Computed values

HAsO$_3$ (No. 14) / r2SCAN+rVV10 shifted to the HSE06 gap / refractive index at 589 nm in a direction 10° from the a axis: 1.65 / n (E ∥ b, λ = 589 nm): 1.69 / index of refraction at 589 nm almost perpendicular to the ab-plane: 1.74
CsHS$_2$O$_6$F$_2$ (No. 15), hole transport / HSE06 with spin–orbit coupling (remark: The holes are so heavy that they may hop rather than move in bands, which the calculation assumes) / Seebeck coefficient at 600 K and a carrier concentration of 1e+18 cm⁻³: 778 μV/K / Seebeck coefficient at 600 K and a carrier concentration of 1e+19 cm⁻³: 579 μV/K / Seebeck coefficient at 600 K and a carrier concentration of 1e+20 cm⁻³: 380 μV/K / Seebeck coefficient at 600 K and a carrier concentration of 1e+21 cm⁻³: 176 μV/K
natrotantite (Na$_2$Ta$_4$O$_{11}$) / rVV10 / calculated direct band gap: 3.56 eV; vs experimental value: smallest direct gap = 4.5 eV (powder, UV-vis diffuse reflectance)
Rb$_2$LiAmBr$_6$ (No. 225) / r2SCAN+rVV10 / valence-band effective DOS at 300 K: 3e+20 cm^-3 / splitting between the top valence band and the next same-spin band: 0.00 eV / magnitude of the VBM offset between spin channels: 0.91 eV
YZn$_2$(121) surface (No. 74) / DFT-r2SCAN / work function: 3.6 eV
K$_2$AgBi (No. 63), temp. 300 K / r2SCAN+rVV10 / phonon frequency below which 50% of the heat is carried: 22 cm⁻¹ / phonon frequency below which 90% of the heat is carried: 87 cm⁻¹
Y$_2$IrO$_6$ (No. 14) / DFT-HSE06 / calculated band-gap energy: 1.8 eV
Pt$_8$Ag$_{14}$F (No. 10) / DFT-PBEsol / density: 14.17 g/cm^3 / DOS at the Fermi level: 0.35 per eV per atom
Ca2BrClF2 (P4mm) / r2SCAN+rVV10 / phonon contribution to the Helmholtz free energy (T = 50 K): 38 meV per atom / phonon contribution to the Helmholtz free energy (T = 100 K): 35 meV per atom / phonon contribution to the Helmholtz free energy (T = 200 K): 20 meV per atom / phonon contribution to the Helmholtz free energy (T = 298 K): -5 meV per atom / phonon contribution to the Helmholtz free energy (T = 600 K): -125 meV per atom / phonon contribution to the Helmholtz free energy (T = 1000 K): -342 meV per atom
Cs6OPo2 (P-3m1) / r2SCAN+D3(BJ) / lowest optical phonon frequency at Γ (imaginary shown as negative): 26.61 cm⁻¹ / mean clamped-ion dielectric constant: 4.352 / n$_∞$ (orientational average): 2.086
Zn$_2$V$_3$O$_8$ (No. 186) / r2SCAN+U / bandgap pressure coefficient α$_P$: -6.6 meV/GPa / calculated change in band gap per unit volumetric strain: 1.06 eV / calculated dE_g^dir/d ln V: 1.29 eV / d ln M/d ln V: 0.25 / bulk modulus under hydrostatic loading: 160 GPa
B$_2$AsP (No. 115), hydrogen interstitial / DFT-HSE06 / (0/+) level relative to the valence band maximum: 0.70 eV / (0/+) level's depth below the conduction band minimum: 1.11 eV / (−/0) level relative to the valence band maximum: 1.51 eV / (−/0) level's depth below the conduction band minimum: 0.29 eV
Y$_2$TiPt$_4$Ga$_3$ (No. 115) / DFT-r2SCAN / μ_Ti: 0.14 Bohr magnetons
SrCa$_2$WO$_6$ (No. 146) / DFT-r2SCAN / CBM effective mass: 7.10 m_0
CaLa$_3$Mn$_4$O$_{10}$ (No. 7) / r2SCAN+U / splitting between the top valence band and the next same-spin band: 0.36 eV
Pu$_2$Br$_2$Cl$_3$ (No. 12) / r2SCAN+U / abs(m$_{spin}$) on Pu (SOC): 5.01 Bohr magnetons / net spin magnetic moment including spin–orbit interaction: 10.73 μB per formula unit
In$_8$Ga$_3$Sn$_4$ (No. 115) / DFT-r2SCAN / In 5s electron count per atom (filled states): 1.3 / In 5s-band center vs. E$_F$ (occupied states): -4.45 eV / In 5p electron count per atom (filled states): 1.6 / In 5p-band center vs. E$_F$ (occupied states): -3.84 eV / Ga 4s electron count per atom (filled states): 1.3 / Ga 4s-band center vs. E$_F$ (occupied states): -5.43 eV
W$_3$CrB$_3$ (No. 63) / DFT-r2SCAN / B$_0$: 349 GPa
MnB2GeO6 (R-3), spins alternating (10-11) planes / DFT-HSE06 / net magnetization: 0.0 μB per atom
MgGaGe (No. 166) / DFT-r2SCAN / mean interband ε″ (800–2500 nm): 30
Y$_3$Cu$_4$Zn$_2$ (No. 12) / DFT-r2SCAN / ρ × λ (worst axis): 13.3 ×10⁻¹⁶ Ω m²
CaScZnGa (F-43m) / DFT-r2SCAN / CIE L*: 77 / a* value: 3 / CIELAB b* (+ yellow, − blue): -2 / C*$_{ab}$: 3
Ti$_6$FeNi$_5$ (No. 10) / DFT-r2SCAN / average Bader volume of Ti: 10.2 Å^3 / average Bader volume of Fe: 16.6 Å^3 / average Bader volume of Ni: 16.5 Å^3
VTa$_2$SiC$_4$ (No. 160) / DFT-r2SCAN / density: 10.12 g/cm^3 / mean distance to the closest neighbouring atom: 2.113 Å / unit-cell parameter a: 3.033 Å / c lattice constant: 30.22 Å / mean bond length between the V site and its 6 nearest neighbours: 2.145 Å